Simulation summary

paramelaconite (Cu4O3), (110) biaxial strain, ε = -1.6% by HISS => maximum local spin moment 0.753 μ_B; vs experiment: unstrained Cu4O3 (I41/amd): ordered moment 0.46 μB (single crystal, for Cu, single-crystal neutron diffraction)
Fe1 O6 Sb1 Zr1 (P312) by r2SCAN+U and HSE06 => ε_inf 4.51, ε_ionic 17.5, real part of the refractive index 2.12, optical anisotropy Δn 0.083, sub-gap reflectivity R 0.129, electronic polarizability αe 13.4 Å³ per formula unit
Zn2NH (R-3m) by DFT-LDA => softest optical mode frequency at q = 0 (negative if unstable) -612.8 1/cm
Ba2 Bi2 In1 (P4/mbm) by r2SCAN+rVV10 (remark: metallic, and in good metals electrons carry most of the heat) => bulk modulus divided by modulus of rigidity 2.14, longitudinal wave speed cL 2.72 km s⁻¹, vt 1.46 km s⁻¹, mean sound velocity vm 1.63 km s⁻¹, θD 144 K, minimum lattice thermal conductivity 0.28 W m-1 K-1
CdZnSe2 (Amm2) by OFR2 => density of states within about 0.2 eV of the Fermi energy 0.120 states/eV per atom
K1 Rb1 S1 Se2 Sn1 (P-1) by r2SCAN+rVV10 shifted to the HSE06 gap => direct-transition absorption onset at α = 1 × 10⁴ cm⁻¹ 3.04 eV, theoretical optical absorption onset relative to Eg 0.14 eV, direct-transition absorption onset at α = 10 × 10⁴ cm⁻¹ 3.48 eV, optical absorption coefficient for vertical transitions at a wavelength of 589 nm 0.00 per μm, ideal PCE at 0.5 μm absorber thickness (direct transitions only) 4.0 %
Al1 Cu6 Ti5 (Immm), (010) biaxial strain, ε = +0.8% by DFT (PBEsol) => net magnetic moment μ 0.31 Bohr magnetons per atom
trigonal SiO2 (10-10)/tetragonal ZrO2 (100) heterojunction by r2SCAN+rVV10 with HSE06 band edges => barrier height for holes going from the film to the substrate 0.333 eV, barrier height for electrons going from the substrate to the film 2.50 eV
Cu1 Pd1 Zr2 (P4/mmm) by r2SCAN meta-GGA => resistivity–mean free path product along the worst axis 11.2 ×10⁻¹⁶ Ω m²
Cu1 Na1 O7 P2 (Cc) by r2SCAN meta-GGA => energy above hull (E_hull) 55 meV atom⁻¹, E_coh 4.82 eV/atom, density 2.93 g cm⁻³
Au4 Sn2 Y1 (R-3m) by r2SCAN meta-GGA (remark: elastically unstable) => density 12 g cm⁻³
As1 Cs3 Nb2 Se11 (Cc) by MS2 => lattice parameter a 15.338 Å, lattice constant b 14.209 Å, c-axis lattice parameter 10.318 Å, unit-cell angle β 96.95 °